First-principles data

TiTl₂Cl₅ [P4/mmm, No. 123] by r2SCAN linear response, Monte Carlo -> T_N (linear response) 10 K
perovskite NiKF₃ [Pm3̄m, No. 221], transition: Néel by PBE+U linear response, Monte Carlo -> T_N (linear response) 194 K; vs expt.: Néel temperature = 246 K (perovskite, single crystal)
Mn₂Li₆O₅ [C2, No. 5], transition: Néel by r2SCAN linear response, Monte Carlo -> T_N (linear response) 308 K
CrNi₄Cl₁₀ [Pnnm, No. 58], transition: Néel by r2SCAN+U linear response, Monte Carlo -> T_N (linear response) 144 K
CoCsO₂ [I4̄2d, No. 122] by r2SCAN linear response, Monte Carlo -> T_N (linear response) 539 K; vs expt.: CoCsO2 (Cmce): Néel temperature = 423.7 K (by muon-spin relaxation)
CrMnKTe₂ [P4₂/mmc, No. 131], transition: Néel by r2SCAN linear response, Monte Carlo -> T_N (linear response) 504 K
PdNiTl₂F₆ [P4/mmm, No. 123] by r2SCAN linear response, Monte Carlo -> T_N (linear response) 536 K
CoCaN [P4/mmm, No. 123], transition: Néel by r2SCAN linear response, Monte Carlo -> T_N (linear response) 595 K
PtCoRb₂Cl₆ [P4/mmm, No. 123] by r2SCAN linear response, Monte Carlo -> T_N (linear response) 431 K
KCuCO₃F [Pmc2₁, No. 26] by r2SCAN linear response, Monte Carlo -> T_N (linear response) 60 K